Calculated properties

At the PBEsol level, chalcopyrite zinc silicon phosphide (I$\bar{4}$2d) (under biaxial strain of +2% in the (100) plane, other dimensions fixed) shows a calculated smallest direct gap of 1.322 eV. When unstrained ZnSiP2 (I-42d) is measured, the smallest direct gap is 2.96 eV (300 K, electroreflectance).
At the HSE06 level, anticotunnite lithia ((001)-plane biaxial strain: +2.4%) shows a calculated smallest direct gap of 7.242 eV.
According to HSE06, GaAl$_{2}$As$_{3}$ (I$\bar{4}$m2) (uniaxial strain ε = +2% along [001]) has a calculated smallest direct gap of 2.101 eV.
At the r²SCAN50 level, Ga$_{3}$AlP$_{2}$As$_{2}$ (P3m1) (uniaxial strain ε = +0.8% along [1$\bar{1}$00]) shows a calculated smallest direct gap of 4.045 eV.
At the r2SCAN level, Sr4AsBr5 (C2/m) shows a calculated smallest direct gap of 2.260 eV.
At the MN15 level, Ba$_{2}$LaNbO$_{6}$ (R$\bar{3}$) shows a calculated smallest direct gap of 6.425 eV.
According to HSE06, Ba$_{2}$Al$_{3}$InO$_{8}$ (P3) has a calculated smallest direct gap of 4.708 eV.
At the LDA level, LaFClI (R3m) shows a calculated smallest direct gap of 2.820 eV.
At the mBJ level, ε-iron monosilicide ((001)-plane biaxial strain: +1%) shows a calculated smallest direct gap of 0.377 eV. Experimentally, unstrained FeSi (cubic FeSi (B20), P213) has a smallest direct gap of 0.07 eV (single crystal, 7 K, spectroscopic ellipsometry).
According to r2SCAN, aluminium arsenate (Cmcm) has a calculated smallest direct gap of 3.692 eV.
According to MN15, C$_{12}$H$_{10}$P$_{2}$Te$_{2}$ (P1) has a calculated smallest direct gap of 3.376 eV.
At the LDA level, AlB$_{2}$N$_{2}$P (I$\bar{4}$m2) (uniaxial strain ε = +1.5% along [001]) shows a calculated smallest direct gap of 1.304 eV.
At the HSE06 level, Ga2BP3 (I-4m2) (on the lattice of Al2BP3) shows a calculated smallest direct gap of 1.534 eV.
According to evGW0@r²SCAN, Cu$_{3}$NbS$_{3}$Se (R3m) has a calculated smallest direct gap of 3.075 eV.
According to r²SCAN+rVV10, W3MoSe8 (P-6m2) has a calculated smallest direct gap of 1.322 eV.
According to mBEEF, CaB$_{2}$S$_{4}$ (I4/m) has a calculated smallest direct gap of 3.504 eV.
At the HSE06 level, hexagonal lithium peroxide (P6$_{3}$/mmc) shows a calculated smallest direct gap of 4.232 eV. In experiments on LiO (P63/mmc), the optical gap is 3.0 eV (powder, 295 K, UV/Vis diffuse reflectance).
At the DD-r²SCANH level, CsCN (Cc) (at 0.5 GPa) shows a calculated smallest direct gap of 9.228 eV.
At the HSE06@PBE level, silver mercury iodide (P$\bar{4}$2m) shows a calculated smallest direct gap of 2.010 eV. Experiment gives Ag2HgI4 (I-4) a band gap of 2.45 eV (nanostructure, diffuse reflectance).
According to B3LYP, Ga$_{2}$Al$_{3}$P$_{3}$Sb$_{2}$ (R3m) has a calculated smallest direct gap of 0.908 eV.
According to r²SCAN+D3(BJ), Ag$_{4}$SeF$_{2}$ (I4/mmm) (in the Ag$_{4}$SF$_{2}$ lattice) has a calculated smallest direct gap of 2.183 eV.
At the r²SCAN+D4 level, a 2D sheet of SbSeCl (R$\bar{3}$m) (3 layers thick) shows a calculated smallest direct gap of 1.163 eV.
According to HSE06, Na$_{2}$Ga$_{2}$SeTe$_{3}$ (C2) has a calculated smallest direct gap of 2.443 eV.
According to HSE06, InGa$_{2}$P$_{3}$ (Cmc2$_{1}$) has a calculated smallest direct gap of 2.035 eV.